Computed values

Formula; Symmetry; System; Theory; Remark; Calculated E_g [eV]; measured
Al3Na4Ge3O12Br; P-43n; -; HSE06 hybrid DFT; -; 5.47; -
Fe4Rh3; I4/mmm; -; r2SCAN meta-GGA; -; 0.00; -
Rb2CaNp3O12; C2/m; -; r2SCAN meta-GGA; -; 0.00; -
TiP2O7; P2_1/c; -; HSE06 hybrid DFT; -; 4.62; -
La2Au4Ga3Si; P-4m2; -; r2SCAN meta-GGA; -; 0.00; -
InSc3O; Pm-3m; +1.5% uniaxial strain along [111]; HSE06 hybrid DFT; -; 0.00; -
NiFe2Mn; R-3m; -; HISS; -; 0.00; -
Ba2ZrS4; I4/mmm; on the r2SCAN+rVV10 structure; HISS; -; 1.74; -
LuI3; R-3; -; HSE06 hybrid DFT; -; 3.89; band gap = 4.2 eV
Au5Mn; P-62m; +2.25% shear strain between [0001] and [1-100]; HSE06 hybrid DFT; -; 0.00; -
SrP2TeO8; P21/c; -; HSE06 hybrid DFT; -; 5.81; -
TlRbS5; Cm; -; HSE06 hybrid DFT; -; 2.22; -
ordered LiGa0.5Al0.5Se2; I-4; -; HSE06 hybrid DFT; -; 3.59; -
MgHfF6; R-3; -; HSE06 hybrid DFT; -; 9.91; -
Co2Zn2Ga; P4/mbm; (100) surface, 5.9 Å film; HISS; -; 0.00; -
TlCaSeCl; R3m; on the lattice of CaTlSeBr; rVV10; -; 2.31; -
Ag2Sc2NpS6; C2/m; -; HSE06 hybrid DFT; -; 2.18; -
W3Ca2O8; Cm; -; HSE06 hybrid DFT; -; 1.98; -
K5ScO4; Pmmn; -; r2SCAN meta-GGA; -; 2.67; -
Nb2SiTe4; P2/m; -; HSE06 hybrid DFT; -; 0.00; Nb2SiTe4 (monoclinic layered, P21/c): band gap = 0.39 eV (77 K, scanning tunnelling spectroscopy)
Ce4Si2O7Se3; I41/amd; -; r2SCAN meta-GGA; -; 0.68; -
Pu2Rb2Br7; Cmmm; -; r²SCAN+U; -; 0.00; -
ScCl3; R-3; -; B3LYP; it relaxed far from the starting structure; 5.70; -
RuSr3LiO6; R-3c; -; r2SCAN meta-GGA; -; 1.62; -